Calculated properties

| Crystal | Symmetry | Case | lab value | Theory | Remark | Result |
|---|---|---|---|---|---|---|
| P42/mnm TaO2(100) on I41/a CaWO4(101) | - | - | - | r2SCAN+rVV10 | this method failed a lab check: work of separation | work of separation (WoS) 1.13 J/m^2 |
| BiLaCs$_{2}$Te$_{4}$ | No. 10 | - | - | PBEsol | - | total (electronic + ionic) dielectric constant 20.9 |
| In$_{2}$Pd$_{6}$Sb | No. 189 | - | - | r2SCAN | - | reflectivity (450 nm) 51 %; reflectivity (550 nm) 60 %; reflectivity (633 nm) 58 %; reflectivity (650 nm) 58 % |
| Sn$_{2}$Cu$_{2}$Gd | No. 129 | - | - | r2SCAN | - | D(E$_{F}$) 0.30 per eV per atom |
| CdAg$_{2}$GeTe$_{4}$ | No. 82 | neutral Ag vacancy (site 1 of 2), 32-atom supercell, referenced to the pure elements | - | r2SCAN | - | defect formation enthalpy ΔH$_{f}$ 0.66 eV |
| tetragonal CuSrO$_{2}$ | - | biaxial ε$_{∥}$ = -0.8%, (001) plane | - | optPBE-vdW | - | softest optical mode frequency at q = 0 (negative if unstable) 142.2 cm-1 |
| SnAu$_{4}$SiS$_{6}$ | No. 8 | - | - | PBEsol | - | transverse elastic wave velocity in the polycrystal 1.018 km/s; Debye temperature (elastic) 116.2 K |
| tetragonal FeLaAsO | - | - | highest zone-centre phonon = 438 cm⁻¹ (powder, far-infrared reflectivity) | r2SCAN | without LO-TO splitting | top zone-centre optical mode 436 cm-1 |
| Hf3Co2RhGa3 | P-62m | - | - | r2SCAN | - | zz component of the Hf electric-field-gradient tensor in its principal axis system 8.90 ×10²¹ V/m²; EFG asymmetry parameter η at the Hf site 0.19; Hf quadrupolar coupling constant C$_{Q}$ (absolute value) 725 MHz; highest nuclear quadrupole resonance frequency of hafnium 155 MHz; zz component of the Co electric-field-gradient tensor in its principal axis system 8.26 ×10²¹ V/m²; EFG asymmetry parameter η at the Co site 0.00 |
| Ga$_{2}$Cu$_{4}$ZrSc | No. 187 | - | - | PBEsol | - | electron-phonon resistivity at 300 K 23.5 uOhm cm |
| CaRh$_{0.5}$V$_{1.5}$O$_{4}$ | No. 14 | configurationally random alloy | - | r2SCAN+U | - | V/N 10.7 Å³/atom |
| ordered Mg$_{0.8}$Cd$_{0.2}$S | No. 156 | - | - | r2SCAN | - | bulk-to-shear modulus ratio 3.00; longitudinal acoustic velocity 5.71 km/s; transverse elastic wave velocity v$_{t}$ 2.74 km/s; mean sound velocity v$_{m}$ 3.08 km/s; Debye temperature θ$_{D}$ 322 K; theoretical minimum κ$_{L}$ 0.77 W m⁻¹ K⁻¹ |